First-principles data

| Crystal | Symmetry | System | Method | Remark | Result | measured |
|---|---|---|---|---|---|---|
| monoclinic SrH2PbO2BrCl | Cm | - | r²SCAN | - | static permittivity 12.5 | - |
| Ag2ZnSnS4 | I-4 | at 300 K | r²SCAN | - | median free path (heat carriers) 11 nm; median speed (heat carriers) 1.5 km/s; median lifetime (heat carriers) 8.2 ps | - |
| gillespite II (FeBaSi4O10) | - | - | HSE | - | calculated least direct gap 4.32 eV | - |
| Ba3Ag2Te4 | C2/m | - | r2SCAN+SOC | - | undoped Seebeck coefficient (best conducting, 900 K) -435 μV/K; undoped Seebeck coefficient (second, 900 K) -163 μV/K; undoped Seebeck coefficient (third, 900 K) 566 μV/K | - |
| bowieite (Rh2S3) | - | structure relaxed at the r²SCAN level | B3LYP | - | calculated least direct gap 1.52 eV | band gap 0.8 eV (300 K, thermal activation) |
| triclinic C20H15BrN2OS | P-1 | - | r2SCAN+rVV10 | - | nearest neighbours (H–N) 1.03 Å; nearest neighbours (C–H) 1.08 Å; nearest neighbours (C–O) 1.22 Å; nearest neighbours (C–N) 1.35 Å; nearest neighbours (C–C) 1.39 Å; nearest neighbours (C–S) 1.67 Å | - |
| monoclinic AlAu3SbAs | P2_1/m | - | GGA-PBEsol | - | mean distance from the As site to its 12 nearest neighbours 3.178 Å | - |
| rhombohedral Ag3YTe3 | R-3 | conduction electrons | HSE06+SOC | - | Seebeck coefficient at 300 K (doping 1e+18 per cm³) -431 μV/K; Seebeck coefficient at 300 K (doping 1e+19 per cm³) -271 μV/K; Seebeck coefficient at 300 K (doping 1e+20 per cm³) -179 μV/K; Seebeck coefficient at 300 K (doping 1e+21 per cm³) -64 μV/K | - |
| hexagonal Sc2O2S | P6_3/mmc | T = 300 K | r²SCAN | - | cubic forces at classical thermal displacements percent of harmonic 14; four phonon percent of heat carrying phonons scattering 5; tunnelling percent of conductivity 2 | - |
| monoclinic Sn2TlNaK2O6 | Cm | - | r²SCAN | - | density 5.95 g/cm³; energy above competing phases 38 meV/atom; cohesive energy 4.05 eV/atom | - |
| trigonal TaSeTe | P3m1 | nanosheet, 1-layer slab | r2SCAN+D3(BJ) | - | cleavage energy 0.46 J/m2 | - |
| red bronze KMo3O9 | C2/m | - | r2SCAN+U | - | mean Bader basin volume (K) 19.9 Å³; mean Bader basin volume (Mo) 9.4 Å³; mean Bader basin volume (O) 14.6 Å³ | - |
| CoCuF4 | Cmmm | 1 + 1 superlattice | vdW-DF-cx | doubtful: the run may have ended in a false, metastable or unconverged electronic or spin state | net moment 0.55 μB/atom | - |
| Sc3Mn3Al7Si5 | P63/mmc | - | r²SCAN | - | volume 14.7 Å³/atom | volume 15.24 Å³/atom (299 K, diffraction) |
| C18H30Ni2O24Zn | C2 | - | r2SCAN+U+rVV10 shifted to the HSE06 gap | - | refractive index at 589 nm (at 13° from c) 1.52; refractive index at 589 nm (at 34° from a) 1.80; refractive index at 589 nm (along b) 1.83 | - |
| Ba3La2PuTe6 | C2/m | - | r2SCAN+rVV10 | - | magnetisation 0.16 T; spin polarisation at Fermi level 21 % | - |
| ScHBr2 | P63/mmc | - | r2SCAN+rVV10 | - | nearest neighbours (Sc–H) 2.07 Å; nearest neighbours (Sc–Br) 2.77 Å | - |
| Nb2CoNi3 | P63/mmc | - | r²SCAN | - | resistivity times mean free path along worst axis 12.4 ×10⁻¹⁶ Ω m²; spin polarisation of current 26 % | - |
| (0001) skutterudite Ir2Sn3Se3 surface | - | - | r2SCAN+rVV10 | - | surface energy 1.19 J/m2 | - |
| KBiSSe | R3m | - | GW (G₀W₀@r2SCAN) | - | calculated band gap 2.15 eV | - |
| cubic AlLa3O | Pm-3m | [110]–[001] shear strain: +3.38% | r²SCAN | - | lowest optical phonon at the zone centre (negative if imaginary) 88.56 cm⁻¹ | - |
| amorphous zirconia/Co3W interface | - | - | r²SCAN | a learned potential made the glass | work function of the parted electrode 4.332 eV; unrelaxed work of separation 2.343 J/m² | - |
| CaCo2O4 | Pnma | interstitial Ca, in the growth that favours it most | r2SCAN with HSE06 band edges | further charges may be stable | formation energy with Fermi level at valence band top (charge +2) 4.58 eV; formation energy with Fermi level at valence band top (charge +1) 6.19 eV | - |
| tetragonal PdCaF4 | I4/mcm | T = 300 K | r²SCAN | - | cubic forces at classical thermal displacements percent of harmonic 20; four phonon percent of heat carrying phonons scattering 6; tunnelling percent of conductivity 7 | - |